Simulation summary

| compound | space group | system | functional | remark | result | experimental value |
|---|---|---|---|---|---|---|
| RbPtAtO6 | P312, No. 149 | - | HSE06 hybrid DFT | - | calculated E_gap 2.11 eV | - |
| Ti3Ir2Ga3 | P-62m, No. 189 | using the Ti3Co2Ga3 cell parameters | MACE-MPA-0 (machine-learned potential) | - | lowest zone-centre optic mode frequency (negative when imaginary) 102.6 cm^-1 | - |
| Cs2LaYSe4 | P-3m1, No. 164 | - | r²SCAN+rVV10 shifted to the HSE06 gap | - | threshold energy for direct absorption of 1 per micrometer 3.22 eV; calculated optical absorption onset relative to E_g 0.44 eV; threshold energy for direct absorption of 10 per micrometer 3.42 eV; α at 589 nm (direct transitions only) 0.00 per μm; ideal solar cell efficiency for a 0.5 μm thick absorber with direct absorption only 2.3 % | - |
| SmScO3 | Pnma, No. 62 | for T = 600 K | r2SCAN meta-GGA | - | median phonon mean free path for heat conduction 24 nm; median speed of heat-carrying phonons 3.2 km s⁻¹; median relaxation time of heat-carrying phonons 5.8 ps | - |
| Hf2ZrN2 | R-3m, No. 166 | - | r2SCAN meta-GGA | - | plasma frequency 3.5 eV; root-mean-square Fermi velocity 0.50 ×10⁶ m/s; spin-summed density of states at the Fermi energy 0.26 per eV per atom; electron–phonon mass-enhancement parameter λ 0.34; transport EPC parameter 0.39; phonon energy ħω where cumulative λ_tr(ω) reaches λ_tr/2 21 meV | - |
| AcHf2N3 | Immm, No. 71 | (103) surface plane | r2SCAN meta-GGA | - | surface formation energy 1.44 J/m^2 | - |
| Y3InC | Pm-3m, No. 221 | conduction-band electrons | HSE06 with spin–orbit coupling | - | thermopower S with 1e+18 carriers/cm³ at room temperature -37 uV/K; thermopower S with 1e+19 carriers/cm³ at room temperature -39 uV/K; thermopower S with 1e+20 carriers/cm³ at room temperature -46 uV/K; thermopower S with 1e+21 carriers/cm³ at room temperature -30 uV/K | - |
| CuIn | P6_3/mmc, No. 194 | - | WC | - | heat of formation 0.10 eV atom⁻¹ | - |
| YNi4Rh | Cmmm, No. 65 | - | r²SCAN with spin–orbit coupling | - | μ_orb of Y (spins ∥ c) -0.003 Bohr magnetons | - |
| Ge–Sb–Te glass (48 at.% Ge, 14 at.% Sb and 38 at.% Te) | - | - | r²SCAN+rVV10 | a learned potential made the glass | mass density ρ_m 5.564 g/cm^3; E-modulus 34.390 GPa; average coordination number 3.143; average distance between bonded atoms 2.667 angstrom; energy of formation 0.093 eV atom⁻¹ | - |
| CaBiSbB2O7 | R3 | - | r2SCAN meta-GGA | - | heat of formation -2.22 eV atom⁻¹ | - |
| Zr5RhSb3 | P6_3/mcm, No. 193 | - | r2SCAN meta-GGA | - | average Bader volume of Zr 16.0 Å³; average Bader volume of Rh 21.7 Å³; average Bader volume of Sb 29.6 Å³ | - |
| C8H7BrClNO | P21/c | - | r²SCAN with spin–orbit coupling | - | spin-orbit-induced spin splitting in the valence band 0.00 meV; coefficient α of the SOC-induced valence-band spin splitting 0.00 eV Å; spin-orbit-induced spin splitting in the conduction band 0.00 meV; spin-splitting coefficient α_CB 0.00 eV Å | - |
| TiZnAl2 | P4/mmm, No. 123 | (111) surface plane | r2SCAN meta-GGA | - | workfunction 4.56 eV | - |
| MoTe2 | Cmce, No. 64 | - | r²SCAN+rVV10 | - | calculated lowest direct bandgap 1.12 eV; calculated band gap with SOC 0.96 eV | MoTe2 (2H, P63/mmc): band gap 1.0 eV (indirect, bulk); MoTe2 (P63/mmc): smallest direct gap 1.03 eV (room-temperature photoluminescence) |
| Hf3Ru on an a-HfO2 substrate | - | - | r2SCAN meta-GGA | a learned potential made the glass; this method failed a lab check: effective work function on HfO₂ | gate electrode EWF 3.385 eV | - |
| FePd8Ag2 | C2/m, No. 12 | - | r2SCAN meta-GGA | - | Fe magnetic moment 3.63 Bohr magnetons | - |
| SmAgPb | P6_3mc, No. 186 | hole carriers | r²SCAN with spin–orbit coupling | The undoped crystal's own electrons and holes change the coefficient by 10 μV/K or more up to 10²⁰ per cm³ at 300 K, up to 10²⁰ at 600 K and up to 10²¹ at 900 K, and the second set's often at heavier doping and lower temperature too. Those values, of which some even have their sign reversed, hang on the overlap, and on giving electrons and holes the same relaxation time. r2SCAN can close a real gap. In the DFT code and without spin-orbit coupling, HSE06 gives these bands no gap | (PF/τ)_max (300 K) 0.58 ×10¹⁰ W/(m K² s); (PF/τ)_max (600 K) 3.0 ×10¹⁰ W/(m K² s); (PF/τ)_max (900 K) 5.5 ×10¹⁰ W/(m K² s) | - |
| Fe2SeS3 | Pm, No. 6 | - | r2SCAN meta-GGA | - | maximum TSM electromechanical coupling k² 0.0 %; maximum effective transverse piezoelectric stress constant of a clamped thin film 0.17 C m⁻²; maximum thin-film energy harvesting figure of merit 0.16 GPa | - |
| CuGaF6 | R-3, No. 148 | - | r2SCAN meta-GGA | - | Cu root mean square displacement (1D RMSD) at 298 K 0.066 angstrom; Ga root mean square displacement (1D RMSD) at 298 K 0.068 angstrom; F root mean square displacement (1D RMSD) at 298 K 0.094 angstrom | - |
| V8Zn2C3N3 | P-3m1, No. 164 | - | r2SCAN meta-GGA | - | bare plasma frequency ω_pl 1.53 eV; r.m.s. Fermi speed 1.57 ×10⁵ m/s; ρλ 37.9 ×10⁻¹⁶ Ω m²; plasma frequency along the direction where it is lowest 0.71 eV; maximum plasma frequency 1.80 eV; resistivity–mean free path product along the best axis 27.4 ×10⁻¹⁶ Ω m² | - |
| Rb2LaUSe4 | P2/m, No. 10 | - | r²SCAN+rVV10 | - | electric field gradient (EFG) V_zz at lanthanum nuclei 4.45 ×10²¹ V/m²; asymmetry parameter of the electric field gradient at La 0.22; magnitude of C_Q(La) 22.2 MHz; max. NQR freq. (La) 4.73 MHz | - |
| alpha-P4S4 | C2/c, No. 15 | - | r²SCAN with spin–orbit coupling | - | spin-orbit-induced spin splitting in the valence band 0.00 meV; coefficient α of the SOC-induced valence-band spin splitting 0.00 eV Å; spin-orbit-induced spin splitting in the conduction band 0.00 meV; spin-splitting coefficient α_CB 0.00 eV Å | - |
| Ag7Cu | P-1, No. 2 | neutral Cu on the Ag site (site 1 of 4), 24 atoms/cell | DFT-LDA | doubtful: the k-mesh, or the interpolation on it, may be too coarse | electronic DOS in a window of about ±0.4 eV centered on the Fermi energy 0.252 states/eV per atom | - |